DFT results

According to mTASK, FeVO4 (Imma) has a largest spin moment on one atom of 4.232 μB. Experimentally, FeVO4 (P-1) has an ordered moment of 4.51 μB (for Fe, the largest of three sites, along the ellipse's major axis, at 2 K, by neutron diffraction).